At the r²SCAN+U level, Ni$_5$O$_8$ (space group C2/m) shows a percent change of axes for 1 percent of volume (a) of 0.61, a percent change of axes for 1 percent of volume (b) of 0.20 and a percent change of axes for 1 percent of volume (c) of 0.26. At the PET-OMat-S (machine-learned potential) level, FeSe$_4$ (space group C2/m) shows a lowest optical phonon at the zone centre (negative if imaginary) of 102.1 cm⁻¹. At the DFT-r2SCAN level, interstitial Li in amorphous In2O3 (mean over sites, Fermi level at the valence band's top, against bcc Li) (remark: the same calculation in HSE06 failed its lab check; a learned potential made the glass) shows a formation energy (charge +1) of -4.03 eV. At the DFT-r2SCAN level, La3(TeO6)(BO3) (space group P63) shows an energy above hull of 0.0 meV/atom, a cohesive energy of 6.24 eV/atom, a density of 5.91 g/cm³ and a formation energy with spin-orbit coupling of -2.962 eV/atom. According to DFT-r2SCAN, the (105) face of Tc$_2$Al (space group I4/mmm) has a surface energy of 2.97 J/m2. At the DFT-r2SCAN level, Zr$_2$SnN (space group R-3m) shows a colour CIELAB (L*) of 76, a colour CIELAB (a*) of 0.00, a colour CIELAB (b*) of 1 and a colour CIELAB (C*) of 1. At the r²SCAN+D3 level, beta-Ti$_3$Au (space group Pm-3n) shows a spin moment of Ti of 0.26 μB. According to r²SCAN+rVV10 shifted to the HSE06 gap, C$_9$H$_{12}$ClN$_3$O$_3$Zn (space group P-1) has a refractive index at long wavelengths of 1.79, an electronic permittivity of 3.19, a refractive index at 589 nm of 1.87, a birefringence at long wavelengths of 0.488, a birefringence at 589 nm of 0.618 and a Abbe number of 11. At the DFT-r2SCAN level, Sc$_2$WB$_6$ (space group P6/mmm) shows a colour CIELAB (L*) of 77, a colour CIELAB (a*) of 2, a colour CIELAB (b*) of 4 and a colour CIELAB (C*) of 5. At the DFT-HSE06 level, Pb incorporated on the Hf site (Pb$_\text{Hf}$) in a-Hf$_{18.18}$Si$_{18.18}$N$_{18.18}$O$_{45.45}$ (remark: this method missed its lab check in oxides; a learned potential made the glass) shows a standard deviation over sites of the vertical level above valence band (charge 0 to -1) of 0.29 eV, a standard deviation over sites of the vertical level above valence band (charge -1 to 0) of 0.37 eV and a standard deviation over sites of the vertical level above valence band (charge -1 to -2) of 0.24 eV. At the PET-OMAD-S (machine-learned potential) level, Sc$_3$In$_2$N$_5$ (space group I4/mmm) (remark: without LO-TO splitting) shows a top optical phonon of 605 cm-1. At the DFT-r2SCAN level, LaPdCuGa (space group R3m) shows an interband ε2 (3 eV) of 9.6 and an interband ε2 (5 eV) of 7.0. At the DFT-r2SCAN level, Ce$_2$OsPt$_3$Si$_4$ (space group P-4m2) shows a states at the Fermi level of 0.45 per eV per atom. According to r²SCAN+rVV10, In2SeS (space group R3m) has a calculated least direct gap of 0.94 eV. According to DFT-r2SCAN, Ru4Au5 (space group I4/mmm) has a calculated band gap of 0.00 eV. At the r²SCAN+rVV10 level, PtS2O6F2 (space group P-3) shows an energy of formation of -1.23 eV/atom. According to DFT-r2SCAN, Co2NiPtAl4 (space group R-3m) has a bulk modulus of 177 GPa. As measured, VPO5 (Pnma) has a volume of 11.87 Å³/atom (diffraction). According to DFT-r2SCAN, vanadium oxyphosphate (space group Pmmn) (spin-paired calculation) has a volume of 12.4 Å³/atom. According to SevenNet-l3i5 (machine-learned potential), Nb$_2$CoIrPd$_8$ (space group P-4m2) has an energy of formation of 0.10 eV/atom. At the r²SCAN+rVV10 level, P42/mnm RuO2(100) on R-3m Bi2Te3(0001) (remark: this method failed a lab check: work of separation) shows a work of separation of 0.28 J/m². At the DFT-r2SCAN level, Ba8Bi4O17 (space group P1) shows an energy above hull of 12 meV/atom, a cohesive energy of 4.72 eV/atom, a density of 6.91 g/cm³ and a formation energy with spin-orbit coupling of -2.117 eV/atom. At the DFT-r2SCAN level, Pb2ReO5 (space group P2/c) shows an energy above hull of 30 meV/atom, a cohesive energy of 4.93 eV/atom, a density of 9.83 g/cm³ and a formation energy with spin-orbit coupling of -1.424 eV/atom. According to DFT-r2SCAN, BaSc$_2$Ni$_9$ (space group R-3m) has a magnetisation of 0.14 T and a spin polarisation at Fermi level of -40 %. According to r²SCAN+rVV10, C$_{10}$H$_6$Br$_2$O$_2$S$_3$ (space group P-1) has an electrons per atom (filled shells, C 2p) of 2.7, a band centre from the valence band top (filled shells, C 2p) of -5.30 eV, an electrons per atom (filled shells, H 1s) of 0.6, a band centre from the valence band top (filled shells, H 1s) of -6.29 eV, an electrons per atom (filled shells, O 2p) of 4.8 and a band centre from the valence band top (filled shells, O 2p) of -3.96 eV.